SevenNet-l3i5 (machine-learned potential) run on TaMoCAs (space group P3m1) finished: softest optical mode frequency at q = 0 (negative if unstable) = 94.30 cm^-1
DFT (r2SCAN) run on KZnSb5O12 (space group R-3m) finished: theoretical density = 5.08 g/cm^3, energy relative to competing phases = 281 meV/atom, atomization energy per atom = 3.90 eV per atom
DFT (r2SCAN) run on NaReO4 (space group P-43m) finished: formation enthalpy = -1.9 eV per atom; vs measured: NaReO4 (I41/a): formation enthalpy -1057.1 kJ/mol, or -1.826 eV/atom (298 K)
PET-OMAD-S (machine-learned potential) run on orthorhombic iron ditelluride finished: Hill-averaged shear modulus G_H = 66.22 GPa, polycrystalline Young's modulus (Hill) = 163.6 GPa, ν_VRH = 0.235, aggregate compressional wave velocity V_P = 4.785 km/s, v_t (polycrystal) = 2.816 km/s, θ_D from elastic constants = 338.9 K
DFT (PBE) run on antifluorite diiridium phosphide finished: cell volume per atom = 15 Å^3/atom; vs measured: volume 14.19 Å³/atom (diffraction)
DFT (r2SCAN) run on BaTaNbO6 (space group Pc) finished: energy relative to competing phases = 1 meV/atom
B3LYP run on α-GeTe (space group R3m), +1% biaxial strain in the (0001) plane finished: theoretical band-gap energy = 1.4 eV; vs measured: unstrained GeTe (R3m): optical gap 0.5 eV
PBEsol+DMFT at 600 K run on BaVO3 (space group Pm-3m), double counting: following, kelvin: 600 finished: magnetic-ion PDOS normalized to the total DOS at the poorer DMFT gap edge (0 when the gap is absent or determined by a wide band) = 0.0 %
hybrid DFT (HSE06) run on CsTaS3 (space group Cmc2_1) finished: theoretical E_g^dir = 1.26 eV, bandgap calculated with spin–orbit coupling (SOC) = 1.26 eV
GLLB-SC run on BAlN2 (space group P3m1) finished: m_e* = 0.49 m_e
DFT (r2SCAN) run on NaGeB3 (space group Cm) finished: theoretical density = 3.43 g/cm^3, energy relative to competing phases = 19 meV/atom, atomization energy per atom = 4.82 eV per atom
PET-OMat-S (machine-learned potential) run on HfZr2C3 (space group P-3m1) finished: cell volume per atom = 13 Å^3/atom
DFT (r2SCAN) run on Os3Be2Si4 (space group Fddd) finished: theoretical density = 10.82 g/cm^3, energy relative to competing phases = 227 meV/atom, atomization energy per atom = 5.90 eV per atom, DOS at E_F = 0.55 per eV per atom
DFT (PBE) run on rock-salt hafnium carbide (space group Fm-3m), under +3% shear between [001] and [110] finished: softest optical mode frequency at q = 0 (negative if unstable) = 413.1 cm^-1
r²SCAN+rVV10 run on NaSnN (space group P63mc), (10-11) surface (remark: may be polar) finished: specific surface energy = 1.0 J m-2
HSE06, with the vacuum from r²SCAN+rVV10 run on TlCuWS4 (space group I-4), (110) surface finished: surface HSE06-calculated ionization energy (IE) = 5.62 eV, EA (HSE06, most stable surface) = 3.47 eV